scheelite-type CaMoO4 (I41/a) (+1% biaxial strain in the (110) plane) was studied in MACE-MPA-0 (machine-learned potential) (remark: without LO-TO splitting), where its top zone-centre optical mode equals 836 cm-1. Experimentally, unstrained CaMoO4 (I41/a) has a highest zone-centre phonon of 877 cm⁻¹ (Raman spectroscopy).
Within r2SCAN+U, CaCuO2 (Cmmm, no. 65) is found to have a maximum local moment m_max of 0.58 μ_B, a magnetization of 0.00 T and an E(lowest non-FM order) − E(FM) of -122 meV per magnetic atom. As measured, CaCuO2 (P4/mmm) has an ordered moment of 0.51 μB (for Cu).
Within r2SCAN with spin–orbit coupling, MgFe5 (F-43m, no. 216) is found to have a spin magnetisation of 1.86 T.
Mg2Si2As3P (C2, no. 5) was studied in HSE06 with spin–orbit coupling, where its thermopower S (undoped, best-conducting direction, 900 K) equals -318 uV/K, its thermopower S at 900 K (undoped, direction of second-highest electrical conductivity) equals -405 uV/K and its 900 K undoped thermopower along the axis of third-highest σ equals -385 uV/K.
Within r2SCAN with spin–orbit coupling, BaAgPS4 (I-4, no. 82) is found to have a VB spin splitting of 29 meV and a conduction-electron spin splitting of 9 meV.
Within HSE06, the C_O–V_O pair in low quartz (SiO2) (remark: C_O–v_O(-1) has rearranged away from the named sites) is found to have a spin magnetic moment in the -1 charge state of 1 μ_B.
Within r2SCAN, LaScRuO6 (P312) is found to have a logarithmic volume derivative of the magnetic moment of 0.07 and a bulk modulus of 131 GPa.
YCu4In (F-43m, no. 216) (spin polarisation off) was studied in r2SCAN, where its atomic volume equals 15.4 Å3/atom.
LiYSeS (R3m, no. 160) was studied in r2SCAN shifted to the HSE06 gap, where its direct absorption edge (α = 1 μm⁻¹) equals 3.78 eV, its theoretical onset–gap separation (E_onset − E_gap) equals 1.12 eV, its direct absorption edge (α = 10 μm⁻¹) equals 3.80 eV, its direct contribution to the absorption coefficient at 589 nm equals 0.00 per μm and its ideal solar cell efficiency for a 0.5 μm thick absorber with direct absorption only equals 0.2 %.
La4CoSb2 (I4/mmm, no. 139) was studied in r2SCAN+rVV10, where its ratio of absorption cross-section to particle volume for a small sphere suspended in water at wavelengths of 400 to 700 nm equals 14 μm²/μm³ and its ratio of absorption cross-section to particle volume for a small sphere suspended in water at wavelengths of 700 to 1350 nm equals 7.7 μm²/μm³.
C22H20Br2N4O6S2 (P-1, no. 2) was studied in r2SCAN+rVV10 shifted to the HSE06 gap, where its theoretical onset–gap separation (E_onset − E_gap) equals 0.03 eV, its direct absorption edge (α = 10 μm⁻¹) equals 3.30 eV and its direct contribution to the absorption coefficient at 589 nm equals 0.00 per μm.
VB2O4 (C2/c) was studied in r2SCAN+U (remark: without LO-TO splitting), where its top zone-centre optical mode equals 1130 cm-1.
Within r2SCAN, CuPdAsSe2 (Cmc21) (remark: metallic, and in good metals electrons carry most of the heat) is found to have a bulk-to-shear modulus ratio of 3.07, a longitudinal sound velocity vL of 4.41 km/s, a vt of 2.10 km/s, a vm of 2.36 km/s, a Debye temperature TD of 261 K and a theoretical minimum κL of 0.66 W/mK.
Within HSE06, ZnSnF6 (P-31c, no. 163) is found to have a theoretical direct band gap of 6.35 eV, a bandgap calculated with spin–orbit coupling (SOC) of 6.35 eV and a theoretical minimum vertical band gap in the presence of SOC of 6.35 eV.
Within r2SCAN, Mg2RhIn2 (I41/amd) is found to have a ratio of absorption cross-section to particle volume for a small sphere suspended in water at wavelengths of 400 to 700 nm of 19 μm²/μm³ and a ratio of absorption cross-section to particle volume for a small sphere suspended in water at wavelengths of 700 to 1350 nm of 4.8 μm²/μm³.
CuHg2GaS4 (I-4, no. 82) was studied in r2SCAN, where its elastic constant C11 equals 91.3 GPa, its elastic constant C12 equals 61.8 GPa, its elastic constant C13 equals 60.1 GPa, its elastic constant C33 equals 84.5 GPa, its elastic constant C44 equals 34.0 GPa and its elastic constant C66 equals 34.8 GPa.
Nb7Ir22Zn7 (C2/m, no. 12) was studied in r2SCAN, where its theoretical density equals 16.80 g/cc, its decomposition energy ΔEd (compound minus competing phases) equals 58 meV/atom and its cohesive energy of the solid equals 6.42 eV per atom.
ScAlO3 perovskite (Pnma) was studied in r2SCAN0, where its net spin moment equals 0.00 μB per atom.
Si5C3 (R3m, no. 160) was studied in GFN1-xTB (tight binding), where its atomic volume equals 13.7 Å3/atom.
Zr4CN (I41md, no. 109) was studied in r2SCAN, where its per-atom electron population of the occupied Zr(4d) states equals 2.8, its EF-referenced center of mass of the occupied Zr 4d partial DOS equals -1.94 eV, its per-atom electron population of the occupied C(2p) states equals 3.3, its EF-referenced center of mass of the occupied C 2p partial DOS equals -3.05 eV, its per-atom electron population of the occupied N(2p) states equals 4.1 and its EF-referenced center of mass of the occupied N 2p partial DOS equals -4.62 eV.
MnCoB3 (Cmcm, no. 63) was studied in r2SCAN, where its max. atomic-sphere spin moment ms equals 2.59 μ_B.
Hf4VSn3 (I4/mcm) was studied in r2SCAN, where its intraband plasma frequency equals 1.72 eV, its rms band velocity at the Fermi level equals 2.11 ×10⁵ m/s, its ρ0λ product equals 39.1 ×10⁻¹⁶ Ω m², its smallest principal plasma frequency equals 1.19 eV, its maximum Drude plasma frequency equals 2.46 eV and its product of resistivity and electron mean free path along the most favourable axis equals 22.5 ×10⁻¹⁶ Ω m².
A F_O center in C6H4CsNO3 (P21/c, no. 14) (4e Wyckoff site, (x, y, z) = (0.14, 0.49, 0.16)) was studied in r2SCAN+rVV10 with HSE06 band edges (remark: further charges may be stable), where its (0/+1) level relative to the valence band maximum equals 1.92 eV and its (0/+1) level's depth below the conduction band minimum equals 1.86 eV.
Si vacancy in Ba2SiSe4 (P21/m) (in the growth that favours it most) was studied in r2SCAN+rVV10 with HSE06 band edges, where its formation energy with the Fermi level at midgap equals 0.94 eV.
Cr9Te (P-3m1, no. 164) (double counting: fixed, bands: r2scan, kelvin: 600) was studied in r2SCAN+DMFT at 600 K with a fixed double counting, where its magnetic-ion PDOS normalized to the total DOS at the poorer DMFT gap edge (0 when the gap is absent or determined by a wide band) equals 0.00 % and its average long-lived magnetic moment of the Cr atoms from DMFT equals 0.21 μ_B.
TlMnCr2O8 (C2/m) was studied in r2SCAN+U, where its hole effective mass at 6 degrees from the direction perpendicular to the bc plane equals 5.6 m0, its b-axis hole effective mass equals 15 m0 and its m* of holes at 6° from the c-axis equals 36 m0.
LaMnN3 (P-1, no. 2) was studied in r2SCAN with spin–orbit coupling, where its magnetocrystalline anisotropy coefficient equals 0.16 MJ/m³ and its magnetocrystalline energy equals 0.069 meV per magnetic atom.
Hf2MnRu (P4/mmm, no. 123) was studied in r2SCAN, where its Re εr at 633 nm wavelength equals -0.55 and its imaginary relative permittivity (2nk) at 633 nm equals 19.
Ag(111) on top of rutile-type ZnF2(110) was studied in r2SCAN+rVV10 with HSE06 band edges, where its φBn equals 1.17 eV.
Within r2SCAN+U shifted to the HSE06 gap, KGaUBr6 (P-31c, no. 163) is found to have a theoretical onset–gap separation (E_onset − E_gap) of 0.03 eV, a direct absorption edge (α = 10 μm⁻¹) of 4.52 eV, a direct contribution to the absorption coefficient at 589 nm of 0.00 per μm and an ideal solar cell efficiency for a 0.5 μm thick absorber with direct absorption only of 6.4 %.
Within r2SCAN, In3AlP4 (P-43m, no. 215) (300 K) is found to have a lattice thermal conductivity κL of 38 W/mK, an isotopically pure lattice thermal conductivity of 38 W/mK, a phonon thermal conductivity for a grain size of 100 nm of 8.9 W/mK, a lattice thermal diffusivity of 25 mm²/s, a ρc_v of 1.51 MJ/(m³ K) and a heat-capacity-weighted mean anharmonic linewidth relative to frequency (%) of 0.53.
Within r2SCAN, the (110) surface of LiRuZnSb (F-43m, no. 216) (remark: on (110), next to Ru) is found to have an E_ads(dissociated H2, adjacent fragments, r2SCAN) of -0.71 eV.